Reported measurements

CaF2 (Fm-3m, 12 atoms per cell, single crystal) by measurement -> cell volume V 162.1 Å³
CsCu4S3 (P4/mmm, 8 atoms per cell, X-ray diffraction) by measurement -> cell volume V 153.1 Å³
CrTe (NiAs type (B8), P63/mmc, Z = 2, X-ray powder diffraction) by measurement -> cell volume V 83.79 Å³
K2MnS2 (Ibam, Z = 4, diffraction) by measurement -> cell volume V 541.2 Å³
Ga4Hg11P4Cl16 (C2/m, Z = 2, 293 K, diffraction) by measurement -> cell volume V 2035 Å³
PuOF (PbFCl type, P4/nmm, 6 atoms per cell) by measurement -> cell volume V 93.82 Å³
CuZr2 (C11b, I4/mmm, 6 atoms per cell) by measurement -> cell volume V 116 Å³
CdI2 (P-3m1 polytype with c = 20.52 A, P-3m1, Z = 3) by measurement -> cell volume V 319.5 Å³